orthorhombic Zr2PdN (space group Cmcm) by r²SCAN → formation energy -1.28 eV/atom
L21 Co2FeSi by r²SCAN → density of states within about 0.4 eV of the Fermi level 0.335 states/eV per atom, spin polarisation near the Fermi level -14.93 %, largest spin moment on one atom 3.090 μB; vs measured: ordered moment = 2.6 μB (L2_1 full Heusler, for Fe, 300 K, XMCD at L2)
Sr2Nb5O9(001)/NaBr(100) junction, coincidence cell 2 by r2SCAN+rVV10 (remark: this method failed a lab check: work of separation) → work of separation 0.438 J/m²
trigonal Ba3HfTiSnO9 (space group P3m1) by mBEEF → energy of mixing from Ba3HfSn2O9 and Ba3HfTi2O9 in the P-3m1 structure -0.673 meV/atom
Rb3Os2Br9 (space group P63/mmc) by r2SCAN+rVV10 → nearest neighbours (Os–Br) 2.50 Å, nearest neighbours (Rb–Br) 3.52 Å
Ca2PdGa7 (space group P-4m2) by r²SCAN → density 5.80 g/cm³, energy above competing phases 18 meV/atom, cohesive energy 3.33 eV/atom, states at Fermi level 0.29 per eV per atom
botallackite (tribasic copper chloride) by r2SCAN+rVV10 → highest phonon frequency 3645 cm-1, highest longitudinal phonon frequency at gamma 3645 cm-1, mean phonon frequency 767 cm-1, Debye temperature of the mean phonon frequency 1471 K, widest phonon gap 2527 cm-1, zero point energy 142.7 meV/atom
BaSn2O3 (space group C2/c) by r²SCAN → electron mass (along b) 0.38 m_e, electron mass (at 2° from a) 0.53 m_e, electron mass (at 2° from the normal to the ab plane) 11 m_e
Ba2ZnAsBi (space group P21/m), -3% biaxial strain in the (010) plane by B1WC → calculated band gap 0.89 eV
Se in place of As or P at the interface of In0.5Ga0.5P on GaAs(001), 1.56×10¹⁴ per cm² by HSE06 → segregation energy (from the interior of GaAs) -0.11 eV, segregation energy (from the interior of In0.5Ga0.5P) 0.01 eV, partition energy (inside In0.5Ga0.5P less inside GaAs) -0.12 eV
tetragonal ScRuPtSn (space group I-4m2) by PET-MAD-S 1.6 (machine-learned potential) → lowest optical phonon at the zone centre (negative if imaginary) 110.9 cm⁻¹
AgGaSe2 (space group P-4m2) by r2SCAN+rVV10 → gap slope with pressure 49.0 meV/GPa, calculated gap slope with log volume -2.98 eV, calculated least direct gap slope with log volume -2.98 eV, hydrostatic bulk modulus 60.9 GPa; vs measured: AgGaSe2 (chalcopyrite, I-42d): pressure slope of the gap = 53 meV/GPa (300 K), bulk modulus = 65 GPa
Sr2Pb2Mg2P2BiSb (space group Cm) by BLYP (remark: doubtful) → mean electron effective mass 0.41 m_e
CsOsO4 (space group I41/a) by r²SCAN → quadrupole coupling size (O) 4.13 MHz, highest NQR line (O) 1.11 MHz
HfZnAl (space group P63/mmc) by r²SCAN → permittivity at 633 nm (ε1) 4.9, permittivity at 633 nm (ε2) 19
Ag3CrO4Cl (space group P4/nmm), holes by r2SCAN + SOC (remark: The undoped crystal's own electrons and holes change the coefficient by 10 μV/K or more up to 10¹⁸ per cm³ at 900 K, and the second set's often at heavier doping and lower temperature too. Those values hang on the gap, and on giving electrons and holes the same relaxation time. r2SCAN usually makes a gap too narrow. HSE06 gives these bands a gap of 2.25 eV) → highest power factor over relaxation time (300 K) 23 ×10¹⁰ W/(m K² s), highest power factor over relaxation time (600 K) 38 ×10¹⁰ W/(m K² s), highest power factor over relaxation time (900 K) 49 ×10¹⁰ W/(m K² s)
rhombohedral Y3ZrO6 (01-12) surface (space group R-3), YO2-terminated, with Y beneath by r²SCAN → outer atoms move out from slab middle (Y) 0.27 Å
Pb2CdNSb (space group P4/mmm) by PBEsol+SOC → density of states within about 0.2 eV of the Fermi level 0.331 states/eV per atom
trigonal Th2CF2 (space group P-3m1), spin-orbit: if heavy by the Boltzmann equation for a metal (on r2SCAN's electron-phonon coupling, with PBEsol's spin-orbit correction) → phonon-limited resistivity at 300 K in r2SCAN, with any correction for spin-orbit coupling 42.07 μΩ cm, phonon-limited resistivity at 300 K along the best direction in r2SCAN, with any correction for spin-orbit coupling 28.88 μΩ cm, ratio of the highest to the lowest resistivity by direction in r2SCAN, with any correction for spin-orbit coupling 16.80, mean free path of electrons at 300 K in r2SCAN, with any correction for spin-orbit coupling 5.8 nm, Drude lifetime of the electrons at 300 K in r2SCAN, with any correction for spin-orbit coupling 10.3 fs, resistivity at 300 K of a square wire 8 nm wide in r2SCAN, with any correction for spin-orbit coupling 42.3 μΩ cm
Ir2Se3 (space group R-3c) by r2SCAN shifted to the HSE06 gap → calculated onset above band gap 0.36 eV, onset of direct absorption at 10 per μm 1.90 eV, direct absorption at 589 nm 28 per μm, efficiency of an ideal solar cell 0.5 μm thick by direct absorption 21.9 %
HfPd8 (space group I4/mmm) by r²SCAN → unscreened plasma energy of free electrons 5.13 eV, least unscreened plasma energy over polarisations 4.98 eV, lowest plasmon 8.67 eV, plasmonic quality −ε1/ε2 at 633 nm 0.15, sunlight absorbed by an opaque piece 36 %, daylight through a 10 nm film 24 %
Ba2Ta2O7 (space group C2/m) by r²SCAN (remark: without LO-TO splitting) → highest zone-center phonon frequency 924 cm-1
Mn2ReAl5 (space group Amm2) by HSE06 → density of states within about 0.4 eV of the Fermi level 0.356 states/eV per atom, spin polarisation near the Fermi level -11.94 %, largest spin moment on one atom 3.636 μB
orthorhombic CoNiP2 (space group Pmc21) by r²SCAN → shear modulus 77.8 GPa, Young's modulus 202 GPa, Poisson ratio 0.30, density 6.31 g/cm³, hydrostatic bulk modulus 166 GPa, universal anisotropy index 0.66
cubic Sc3AlN (space group Pm-3m), neutral N vacancy (V_N), in the nitrogen-rich limit by r²SCAN → unrelaxed formation energy 5.43 eV, change of net moment 0.0 μB
orthorhombic Y2NiRh2Si3 (space group Amm2) by r²SCAN → permittivity at 633 nm (ε1) -2.2, permittivity at 633 nm (ε2) 16
rhombohedral K2As (space group R-3m) by r2SCAN+rVV10 → nearest neighbours (As–As) 2.57 Å, nearest neighbours (K–As) 3.19 Å
trigonal NbMoSeTe3 (space group P3m1) by optB86b-vdW (remark: doubtful: it includes the strain energy of another functional's geometry) → formation energy -0.45 eV/atom
rhombohedral Ba3Tb4O9 (space group R32) by HSE06 (remark: 4f levels left out) → calculated band gap 4.69 eV
tetragonal Ba4Nb12O19 (space group I4/mmm) by r²SCAN → bulk modulus 186 GPa
Fe2VGe (space group Fm-3m) by r²SCAN → density 8.22 g/cm³, energy above competing phases 62 meV/atom, cohesive energy 4.61 eV/atom, states at Fermi level 0.34 per eV per atom
rhombohedral NbSeS (space group R3m), periodic 4/4 multilayer by HSE12 → calculated band gap 0.00 eV